Simulation summary

monoclinic Ba3 Cu4 Si4 (space group C2/m, monoclinic) by r²SCAN → ε2^inter(0.5 eV) 51, ε2^inter(0.75 eV) 30, ε2^inter(1 eV) 27, ε2^inter(1.25 eV) 16, ε2^inter(1.5 eV) 15, ε2^inter(2 eV) 11
tetragonal Ge1 Mn2 Se4 (space group I-42m, tetragonal), -2.4% strain along the [001] axis, no transverse cell relaxation by GGA-PBEsol → electron band mass 0.80 mₑ
MoTaV2Ge2 (space group P4mm) by PET-OMAD-S (machine-learned potential) → lowest zone-centre optic mode frequency (negative when imaginary) 88.54 cm⁻¹
Nb3GaC (space group Cmcm) by r²SCAN → net magnetization 0.0 μ_B/atom
MoPt2 (space group Cmcm) by r²SCAN → N_4d(EF) of Mo in states/(eV·Mo atom) 0.99, N_5d(EF) of Pt in states/(eV·Pt atom) 0.43
rhombohedral cuprous chromite (space group R-3m, rhombohedral) by optB88-vdW → formation energy per atom -1.7 eV/atom [experiment: formation enthalpy -670.8 kJ/mol (delafossite 3R, powder, 298 K, third-law analysis of literature emf data with measured heat capacity)]
orthorhombic Ni1 O4 Rh1 Zn1 (space group Imma, orthorhombic) by r²SCAN+U → O 2p PDOS per atom integrated over occupied states 5.1, oxygen 2p band centre (filled states only, Fermi level at zero) -4.18 eV
rhombohedral Cs2 K1 O12 Pu3 (space group R-3m, rhombohedral) by r²SCAN → electron band mass 2.20 mₑ
rhombohedral Li1 O6 Pb2 Ti1 (space group R3, rhombohedral) by SevenNet-0 (machine-learned potential) → shear modulus (VRH average) 37.29 GPa, Young's modulus E in the Hill approximation 89.96 GPa, elastic stiffness c11 156.4 GPa, elastic stiffness c12 68.11 GPa, elastic stiffness c13 15.35 GPa, elastic stiffness c33 48.41 GPa
Y8C4O3 (space group C2/m) by r²SCAN → shear modulus μ 90.6 GPa, Young's modulus E 218 GPa, Poisson's ratio 0.20, crystal density 5.39 g cm⁻³, bulk modulus B 122 GPa, elastic anisotropy index Aᵁ 0.02
orthorhombic Cu2 Mo1 O4 (space group Fddd, orthorhombic), free carriers (electrons) by r²SCAN + SOC → thermoelectric power at 600 K and a carrier density of 1e+18 cm⁻³ -784 uV/K, thermoelectric power at 600 K and a carrier density of 1e+19 cm⁻³ -586 uV/K, thermoelectric power at 600 K and a carrier density of 1e+20 cm⁻³ -388 uV/K, thermoelectric power at 600 K and a carrier density of 1e+21 cm⁻³ -195 uV/K
Rb2Pt(CN)4 (space group Imma) by HSE → theoretical energy gap 3.2 eV